DFT results

Formula & System & Functional & Cell volume per atom [A^3/atom] & measured \\
\hline
MoPt2-type VNi$_{2}$ & -0.8% (001) biaxial strain & PET-OMAD-S (machine-learned potential) & 10.9 & unstrained VNi2 (Immm): volume 11.57 Å³/atom (diffraction) \\